Table 4. First ionization energy of some elements
Element	IE (eV)
lutetium	5.43
dysprosium	5.94
argon	15.76
antimony	8.61
ytterbium	6.25
copper	7.73